We ran r2SCAN on Ga2AlPSb2 [#44] and found that its frequency of the lowest Γ-point optical mode (negative values denote imaginary frequencies) is 58.20 1/cm, its mean linear expansion coefficient α at room temperature is 5.250 ×10⁻⁶ K⁻¹, its macroscopic Grüneisen parameter at room temperature is 0.677, its constant-pressure heat capacity (Cp) at room temperature is 137.64 J/(mol K) and its 298.15 K entropy is 194.52 J/(mol K).
When CaZrN2 [R-3m] is calculated with PBEsol, the frequency of the lowest Γ-point optical mode (negative values denote imaginary frequencies) is 145.8 1/cm, the mean linear expansion coefficient α at room temperature is 8.682 ×10⁻⁶ K⁻¹, the in-plane (⊥ c) coefficient of linear thermal expansion at room temperature is 8.616 ×10⁻⁶ K⁻¹, the linear expansion coefficient α∥c at room temperature is 8.814 ×10⁻⁶ K⁻¹, the macroscopic Grüneisen parameter at room temperature is 1.803 and the constant-pressure heat capacity (Cp) at room temperature is 80.40 J/(mol K).
When Ni2AuSn [Fm-3m] is calculated with r2SCAN, the frequency of the lowest Γ-point optical mode (negative values denote imaginary frequencies) is 133.2 1/cm, the mean linear expansion coefficient α at room temperature is 17.41 ×10⁻⁶ K⁻¹, the macroscopic Grüneisen parameter at room temperature is 3.118, the constant-pressure heat capacity (Cp) at room temperature is 102.32 J/(mol K) and the 298.15 K entropy is 164.96 J/(mol K).
When MgGe2 [#166] is calculated with PET-OMAD-S (machine-learned potential), the frequency of the lowest Γ-point optical mode (negative values denote imaginary frequencies) is 162.8 1/cm, the mean linear expansion coefficient α at room temperature is 16.69 ×10⁻⁶ K⁻¹, the in-plane (⊥ c) coefficient of linear thermal expansion at room temperature is 5.829 ×10⁻⁶ K⁻¹, the linear expansion coefficient α∥c at room temperature is 38.42 ×10⁻⁶ K⁻¹, the macroscopic Grüneisen parameter at room temperature is 1.431 and the constant-pressure heat capacity (Cp) at room temperature is 72.45 J/(mol K).
When InAsO4 [#88] is calculated with PBEsol, the frequency of the lowest Γ-point optical mode (negative values denote imaginary frequencies) is 119.5 1/cm, the ε∞ (isotropic average) is 4.832, the mean linear expansion coefficient α at room temperature is 8.289 ×10⁻⁶ K⁻¹, the macroscopic Grüneisen parameter at room temperature is 1.323, the constant-pressure heat capacity (Cp) at room temperature is 111.90 J/(mol K) and the 298.15 K entropy is 111.00 J/(mol K). As measured, InAsO4 (phase not stated) has a heat capacity of 119.32 J/(mol K) (298 K).
When GeSi2 [#12] is calculated with r2SCAN, the frequency of the lowest Γ-point optical mode (negative values denote imaginary frequencies) is 110.9 1/cm, the mean linear expansion coefficient α at room temperature is 3.491 ×10⁻⁶ K⁻¹, the macroscopic Grüneisen parameter at room temperature is 0.564, the constant-pressure heat capacity (Cp) at room temperature is 62.55 J/(mol K) and the 298.15 K entropy is 68.70 J/(mol K).
We ran r2SCAN on AlB3P2Sb2 [#35] and found that its frequency of the lowest Γ-point optical mode (negative values denote imaginary frequencies) is 110.5 1/cm, its constant-pressure heat capacity (Cp) at room temperature is 152.40 J/(mol K) and its 298.15 K entropy is 147.76 J/(mol K).
When La2O3 [#148] is calculated with PBEsol, the frequency of the lowest Γ-point optical mode (negative values denote imaginary frequencies) is 97.64 1/cm, the mean linear expansion coefficient α at room temperature is 5.303 ×10⁻⁶ K⁻¹, the macroscopic Grüneisen parameter at room temperature is 0.710, the constant-pressure heat capacity (Cp) at room temperature is 108.90 J/(mol K) and the 298.15 K entropy is 130.85 J/(mol K). Experiment gives La2O3 (P-3m1) a linear thermal expansion coefficient of 11.9 10⁻⁶/K (298 to 1053 K) and a heat capacity of 108.8 J/(mol K) (298.15 K, evaluated compilation). Experiment gives La2O3 (phase not stated) a standard entropy of 30.43 cal/(mol K) (298.15 K, measured from 5 K, estimated entropy below, cryogenic calorimetry).